Simulation summary

Hg2UO4 (space group R-3m) by r²SCAN+rVV10 -> cell volume per atom 16.0 A^3/atom
CsCl-type ZnRh by LDA -> cell volume per atom 12.8 A^3/atom
PtMnO₄ (space group Fdd2, orthorhombic) by r²SCAN+U -> cell volume per atom 10.0 A^3/atom
InCuTe₂ (space group I4̄2d, tetragonal), at 3 GPa by LDA -> cell volume per atom 27.1 A^3/atom; vs experiment: InCuTe2 (I-42d) at ambient pressure: volume 29.33 Å³/atom (diffraction)